DFT results

formula; space group; measured; functional; remark; result
4H polytype of SiC containing 10^19.3 Mg dopant atoms/cm³ after growth at 1800 °C in a 10^−1 bar hydrogen ambient with anion share 1; -; -; VASP (PBEsol); hydrogen from H2 or its compound with the anion, whichever gives it the lower chemical potential; "acceptor binding energy 0.303 eV; solute supersaturation Δμ 1.45 eV"
Ba4 Bi3; I-43d; volume = 41.94 Å³/atom (diffraction); r2SCAN+rVV10; -; mean atomic volume 42.5 Å3/atom